Simulation summary

We ran DFT-r2SCAN on orthorhombic Mn$_4$NbTi$_3$ (space group Pmmm, no. 47) ([010], [100] shear strain component = +6.75%) and found that its density of states within about 0.2 eV of the Fermi energy is 0.954 states/eV per atom, its energy difference ΔE with respect to the unstrained lattice is 10.81 meV per atom and its shearing stress (τ) is 3.930 GPa.
We ran vdW-DF3-opt2 on rhombohedral AlCu$_2$Ba (space group R$\bar{3}$m, no. 166) and found that its density of states within about 0.2 eV of the Fermi energy is 0.548 states/eV per atom and its mean Fermi speed is 5.478 10⁵ m/s.
Experiment gives unstrained Al3Np (Pm-3m) an ordered moment of 1.3 μB (polycrystal, for Np, neutron diffraction and 237Np Mössbauer spectroscopy). When cubic Al$_3$Np (space group Pm$\bar{3}$m, no. 221) (+4.5% axial strain in the [110] direction) is calculated with DFT-r2SCAN (remark: not the ground state), the density of states within about 0.2 eV of the Fermi energy is 0.519 states/eV per atom, the mean Fermi speed is 5.035 10⁵ m/s, the spin polarization near the Fermi level is 11.59 %, the largest local magnetic moment (spin contribution) is 3.668 μB, the energy difference ΔE with respect to the unstrained lattice is -30.15 meV per atom and the stress along the uniaxial loading direction (positive for tension) is 4.252 GPa.
We ran DFT-r2SCAN on Mg3Y3Au2Cu (space group P-62m) (-2.4% biaxial strain in the (11-20) plane) and found that its density of states within about 0.2 eV of the Fermi energy is 0.711 states/eV per atom, its energy difference ΔE with respect to the unstrained lattice is 8.614 meV per atom and its mean in-plane stress σ$_∥$ (positive = tensile) is -2.648 GPa.
When tetragonal AuV (space group P4/mmm, no. 123) (-1.5% axial strain in the [001] direction) is calculated with OFR2, the density of states within about 0.2 eV of the Fermi energy is 1.284 states/eV per atom, the mean Fermi speed is 3.345 10⁵ m/s, the energy difference ΔE with respect to the unstrained lattice is 1.207 meV per atom and the stress along the uniaxial loading direction (positive for tension) is -1.281 GPa.
When hexagonal Mo$_3$N (space group P6$_3$22, no. 182) is calculated with DFT-r2SCAN, the density of states within about 0.2 eV of the Fermi energy is 0.643 states/eV per atom.
We ran WC on α-ThSi2-type LaSi$_2$ and found that its density of states within about 0.2 eV of the Fermi energy is 0.472 states/eV per atom.
When RhNiCuAl2 (space group P3m1) (at 3 GPa) is calculated with BEEF-vdW, the density of states within about 0.2 eV of the Fermi energy is 0.481 states/eV per atom.
We ran DFT-HSE06 on tetragonal Sb$_3$Al$_2$N$_5$ (space group I$\bar{4}$m2, no. 119) and found that its density of states within about 0.2 eV of the Fermi energy is 0.147 states/eV per atom.
We ran DFT (LDA) on Co5Pd4Ni (space group P3m1) and found that its density of states within about 0.2 eV of the Fermi energy is 1.011 states/eV per atom, its spin polarization near the Fermi level is -66.99 % and its largest local magnetic moment (spin contribution) is 1.855 μB.
We ran HISS on LaCd2HgSi (space group I4mm) and found that its density of states within about 0.2 eV of the Fermi energy is 0.198 states/eV per atom.
When orthorhombic In$_2$Rb (space group Imma, no. 74) is calculated with WC, the density of states within about 0.2 eV of the Fermi energy is 0.671 states/eV per atom.
When tetragonal Ag$_8$V (space group I4/mmm, no. 139) is calculated with DFT-PBEsol, the density of states within about 0.2 eV of the Fermi energy is 0.688 states/eV per atom, the spin polarization near the Fermi level is 47.42 % and the largest local magnetic moment (spin contribution) is 2.537 μB.
We ran GAM on CoNiAl2 (space group Fm-3m) and found that its density of states within about 0.2 eV of the Fermi energy is 0.536 states/eV per atom, its spin polarization near the Fermi level is -22.17 %, its Hill shear modulus is 97.51 GPa, its Young's modulus (Voigt–Reuss–Hill average) is 240.7 GPa, its elastic constant C$_{11}$ is 221.7 GPa and its elastic constant C$_{12}$ is 115.6 GPa.
We ran DFT-HSE06 on rhombohedral InSi$_2$ (space group R$\bar{3}$m, no. 166) (fixed InGa$_2$ cell) and found that its density of states within about 0.2 eV of the Fermi energy is 0.372 states/eV per atom and its mean Fermi speed is 8.782 10⁵ m/s.
When tetragonal MoPb$_2$O$_4$ (space group I4/mmm, no. 139) is calculated with DFT (LDA), the density of states within about 0.2 eV of the Fermi energy is 0.397 states/eV per atom.
When HfAuGeSi (space group P4/nmm) is calculated with OFR2, the density of states within about 0.2 eV of the Fermi energy is 0.411 states/eV per atom.
We ran DFT-PBEsol on tetragonal NpOSe (space group P4/nmm, no. 129) (remark: doubtful) and found that its density of states within about 0.2 eV of the Fermi energy is 2.020 states/eV per atom and its spin polarization near the Fermi level is 99.55 %.
When CdPtSn2O6 (space group Cmmm) (-1.5% uniaxial strain along [001]) is calculated with DFT-r2SCAN, the density of states within about 0.2 eV of the Fermi energy is 0.061 states/eV per atom, the energy difference ΔE with respect to the unstrained lattice is 2.157 meV per atom and the stress along the uniaxial loading direction (positive for tension) is -3.684 GPa.
When cubic Ir$_2$FeMg (space group Fm$\bar{3}$m, no. 225) is calculated with SOGGA, the density of states within about 0.2 eV of the Fermi energy is 0.515 states/eV per atom, the mean Fermi speed is 3.994 10⁵ m/s, the spin polarization near the Fermi level is 71.56 % and the largest local magnetic moment (spin contribution) is 3.091 μB.
When CdI2-type VTe$_2$ ((0001) in-plane biaxial strain of -1.5%) is calculated with rev-vdW-DF2, the density of states within about 0.2 eV of the Fermi energy is 0.714 states/eV per atom, the mean Fermi speed is 3.086 10⁵ m/s, the spin polarization near the Fermi level is -2.47 %, the largest local magnetic moment (spin contribution) is 0.670 μB, the K$_u$ is -1.219 MJ/m³ and the orbital part of the moment on the most strongly magnetic element is -0.007 μB.
We ran DFT (LDA) on rhombohedral Sc$_4$Te$_3$ (space group R$\bar{3}$m, no. 166) and found that its density of states within about 0.2 eV of the Fermi energy is 0.823 states/eV per atom.
When gamma′-AlPt$_3$ (+1.6% equibiaxial strain in (110), other strain components zero) is calculated with PBEsol+SOC, the density of states within about 0.2 eV of the Fermi energy is 0.687 states/eV per atom and the mean Fermi speed is 3.433 10⁵ m/s.
In the lab, unstrained MnGe (B20 cubic, P213) shows an ordered moment of 1.83 μB (for Mn, 10 K, neutron powder diffraction). When B20-type MnGe ((111) in-plane biaxial strain of +1%) is calculated with DFT-HSE06, the density of states within about 0.2 eV of the Fermi energy is 0.453 states/eV per atom, the spin polarization near the Fermi level is -8.87 % and the largest local magnetic moment (spin contribution) is 3.225 μB.
We ran DFT-PBEsol on tetragonal Au$_6$PdCd (space group I4/mmm, no. 139) (remark: doubtful) and found that its density of states within about 0.2 eV of the Fermi energy is 0.306 states/eV per atom.
We ran revTPSS on tetragonal Pt$_3$Ru (space group P4/nmm, no. 129) and found that its density of states within about 0.2 eV of the Fermi energy is 1.298 states/eV per atom.
When a slab cut parallel to the (001) plane of Pd$_2$Ti (around 9 angstroms thick, outermost palladium swapped out for gold) is calculated with DFT-HSE06, the density of states within about 0.2 eV of the Fermi energy is 0.683 states/eV per atom.
We ran DFT-r2SCAN on tetragonal SnNi$_6$Hf (space group P4/mmm, no. 123) and found that its density of states within about 0.2 eV of the Fermi energy is 0.365 states/eV per atom.
We ran r2SCAN+SOC on rock-salt InAs and found that its density of states within about 0.2 eV of the Fermi energy is 0.537 states/eV per atom and its mean Fermi speed is 7.719 10⁵ m/s.
We ran DFT (LDA) on Ti3Mo2 (space group R-3m) and found that its density of states within about 0.2 eV of the Fermi energy is 1.275 states/eV per atom.
When tetragonal Ga$_2$Ru$_2$Sr (space group I4/mmm, no. 139) is calculated with DFT-PBEsol, the density of states within about 0.2 eV of the Fermi energy is 1.006 states/eV per atom.
When orthorhombic AlCo$_3$W$_2$ (space group Cmmm, no. 65) ((001) in-plane biaxial strain of -3.6%) is calculated with DFT-r2SCAN, the density of states within about 0.2 eV of the Fermi energy is 0.894 states/eV per atom, the energy difference ΔE with respect to the unstrained lattice is 47.23 meV per atom and the mean in-plane stress σ$_∥$ (positive = tensile) is -15.11 GPa.